Simulation summary

compound & symmetry & case & experiment & theory & calculated bandgap energy [eV] \\
\hline
zircon-type HfSiO4 & - & - & HfSiO4 (amorphous): band gap 6.0 eV & DFT-PBE & 5.41 \\
BaZnSb2 & I4/mmm & - & - & DFT-HSE06 & 0.00 \\
KZnP & P6_3/mmc & - & - & DFT-HSE06 & 1.68 \\
TaTi3C4 & C2/m & - & - & revTPSS & 0.00 \\
K2Ge2O3 & I2_13 & - & - & DFT-r2SCAN & 1.97 \\
NaLiS & F-43m & - & - & DFT-PBE & 3.08 \\
LiAlSiS4 & I-4 & - & - & HSEsol & 4.09 \\
Ba & Im-3m & at 3 GPa & Ba (Im-3m) at ambient pressure: band gap 0 eV (a metal, no gap) & revTPSS & 0.00 \\
LaAg2AlS4 & I-42m & - & - & DFT-HSE06 & 1.25 \\
β-Sn & - & ε_biax = +3% in the (001) plane & unstrained Sn (I41/amd): band gap 0 eV (a metal, no gap) & DFT (LDA) & 0.00 \\
beta-Li3PO4 & - & - & Li3PO4 (Pnma): optical gap 8.16 eV (single crystal, 293 K, optical absorption edge at K = 100 cm-1) & DD-r2SCANH & 10.63 \\
Na2AgAsCl6 & R3 & - & - & DFT-HSE06 & 3.17 \\
Ta2O5 & Cmmm & - & Ta2O5 (phase not stated): band gap 3.9 eV & HSE06@PBE & 3.97 \\
ordered AlP0.5Sb0.5 & P-4m2 & under an applied pressure of 4 GPa & - & PBE0@PBE & 1.70 \\
Ga16PN15 & P3m1 & - & - & r2SCANh & 2.09 \\
Li2SiP2 & I-42d & - & - & DFT-r2SCAN & 1.92 \\
PuAsSe & P4/nmm & - & - & DFT-HSE06 & 0.39 \\
ordered Ge0.5Si0.5C & P-4m2 & - & - & mBJ+SOC & 2.35 \\
ZnCo2S4 & C2/m & - & - & DFT-HSE06 & 1.29 \\
AlBN2 & R3m & +1% [0001] uniaxial strain, lateral dimensions fixed & - & PBE0@PBE & 5.04 \\
Ba3SrTa2O9 & P-3m1 & - & - & DFT-HSE06 & 4.97 \\
Al2B2As3P & P-6m2 & - & - & HSE03 & 0.00 \\
In3Al2GaP3As3(010) surface & Cm & 12.3 Å slab & - & DFT-PBEsol & 1.07 \\
beta-Ag2HgI4 & - & - & Ag2HgI4 (I-4): band gap 2.45 eV (nanostructure, diffuse reflectance) & DD-RSH-CAM with spin-orbit coupling & 2.71 \\